formula	space group	system	method	remark	result	lab value
Sr2ZnZrS5	Cmc21	-	r²SCAN	-	highest lattice vibrational frequency 363 cm^-1; highest zone-center longitudinal optical phonon frequency 360 cm^-1; first moment of the normalized phonon density of states 185 cm^-1; Debye temperature from the mean phonon frequency 355 K; largest gap in the phonon spectrum 0 cm^-1; zero-point energy correction 34.4 meV atom⁻¹	-
Ta2Sn2Pb4O13	#44	-	HSE06	-	theoretical E_gap 2.47 eV	-
Sm2OSe2	#14	-	r²SCAN+rVV10	-	compression modulus 86 GPa	-
cubic boron nitride	-	pair made of a nitrogen vacancy and beryllium on the boron site	HSE06	Be_B–v_N(-2) has rearranged away from the named sites; v_N can rearrange into a lower defect	binding energy Eb for Be_B^- + V_N^- ⇌ (Be_B–V_N)^2- (isolated defects minus complex) 0.14 eV	-
chalcopyrite cadmium germanium phosphide	-	-	SevenNet-l3i5 (machine-learned potential)	-	cell volume per atom 23.2 Å³ per atom	volume 22.15 Å³/atom (diffraction)
Pd2MgSi2	#69	-	r²SCAN	-	compression modulus 124 GPa	-
Sr6GeN2Se	#31	temperature: 600, bands: hse06, carriers: holes, doping: 19	AMSET without the carriers' screening of phonons (r²SCAN's bands fitted to HSE06's, with spin-orbit coupling)	-	AMSET-predicted Seebeck coefficient α at nh = 10¹⁹ cm⁻³ and T = 600 K 383 μV/K; p-type PF_max (AMSET, 600 K) 4.1 μW/(cm K²); maximum p-type power factor along the best axis at 600 K from AMSET 4.4 μW/(cm K²); ratio of the maximum p-type power factor along the best axis to the worst-axis power factor at the same carrier concentration (AMSET, 600 K) 1.1; peak p-type ZT at 600 K with an assumed lattice thermal conductivity 0.21	-
GaPd5P	#123	(101) face, terminated by a half layer of Pd over Pd and Pd	r²SCAN	-	vertical relaxation of surface palladium (negative towards the centre of the slab) -0.19 Å	-
AmFr2O3	#36	-	r²SCAN	-	E_hull 0.0 meV atom⁻¹; theoretical density 8.20 g/cc; ΔEf with SOC -2.205 eV atom⁻¹	-
Ti8N3O	#12	selenium on the nitrogen site (site 1 of 2), substituted fraction x = 1/9	PET-OMat-S (machine-learned potential)	-	ΔE_sub 3.82 eV	-
AgScSi2O6	C2/c	-	TASK	-	theoretical direct–fundamental bandgap difference (TASK) 0.07 eV	-
Sc4AsSbBi2	P2/m	-	r²SCAN	-	cell parameter a 7.149 Å; cell parameter along the b axis 4.114 Å; c lattice constant 7.189 Å	-
Bi2In4S9 (001) [P21/m]/ZnGeAs2 (110) [I-42d]	-	-	r²SCAN+rVV10 with HSE06 band edges	-	valence band offset (Bi2In4S9 relative to ZnGeAs2) -1.54 eV	-
AlPdNiTi	#216	-	r²SCAN	-	compression modulus 174 GPa	-
GaAg2Ba4	#166	neutral gallium vacancy, 28-atom host supercell, chemical potentials taken from the elemental phases	PBEsol	-	defect formation energy 0.78 eV	-
Ir7Er4Ge6	#229	-	r²SCAN	-	enthalpy of formation -0.98 eV atom⁻¹	-